Simulation summary

- triclinic Li2SnSe3·7H2O (P-1): r2SCAN+rVV10 V/N 11.9 A^3/atom
- BaCu4P2 (Cmmm): PBEsol V/N 16.7 A^3/atom
- rhombohedral Al7Au3Dy (R-3c): r2SCAN V/N 17.8 A^3/atom; vs measured: volume = 17.73 Å³/atom (diffraction)
- TiH2 (R-3m): vdW-DF3-opt2 V/N 7.1 A^3/atom; vs measured: TiH2 (Fm-3m): volume = 7.25 Å³/atom (diffraction)
- cubic HgTe (F-43m): rev-vdW-DF2 V/N 35.9 A^3/atom; vs measured: volume = 33.85 Å³/atom (diffraction)
- monoclinic HfTeO5 (P2_1/c): r2SCAN V/N 12.1 A^3/atom
- tetragonal AgLa2Sr (P4mm): r2SCAN V/N 35.2 A^3/atom
- Sr6Ga2Al (Immm): r2SCAN V/N 38.2 A^3/atom
- trigonal Pd2TlSe3 (P-3m1): r2SCAN+rVV10 V/N 22.5 A^3/atom
- orthorhombic Rh2Ni (Immm): OFR2 V/N 12.6 A^3/atom
- tetragonal TaZrSi (I4/mmm): r2SCAN V/N 18.1 A^3/atom
- hexagonal V3Mn2Pb3O12F (P6_3/m): r2SCAN V/N 13.9 A^3/atom
- Cs2Hg3Ge2S8 (P-1): r2SCAN+rVV10 V/N 27.8 A^3/atom
- wurtzite ZnS, +3% biaxial strain in the (11-20) plane: Stillinger-Weber (force field) V/N 20.4 A^3/atom; vs measured: unstrained ZnS (P63mc): volume = 19.81 Å³/atom (diffraction)
- monoclinic Cu2Ni4La3 (C2/m): r2SCAN V/N 19.6 A^3/atom
- rhombohedral ordered Hg0.5Zn0.5S (R3m): AM05 V/N 22.9 A^3/atom
- tetragonal MgCuAgSiSe4 (I-4): SCAN0 V/N 23.2 A^3/atom
- tetragonal Sn2PdAg5 (I4/mmm): LDA V/N 17.0 A^3/atom
- trigonal BiInBa (P3m1): rSCAN V/N 38.3 A^3/atom
- triclinic B3NO6 (P1): r2SCAN V/N 17.3 A^3/atom
- hexagonal Al2Ni3Ca (P6/mmm): r2SCAN V/N 14.9 A^3/atom
- orthorhombic Ni4Co5WTa2 (Pmm2): SevenNet-l3i5 (machine-learned potential) V/N 12.1 A^3/atom
- orthorhombic PtRh2Mg3GdLa2 (Amm2): r2SCAN V/N 22.2 A^3/atom
- orthorhombic CdCu2SiSe4 (Pmn2_1), +1% uniaxial strain along [010]: PBEsol V/N 22.0 A^3/atom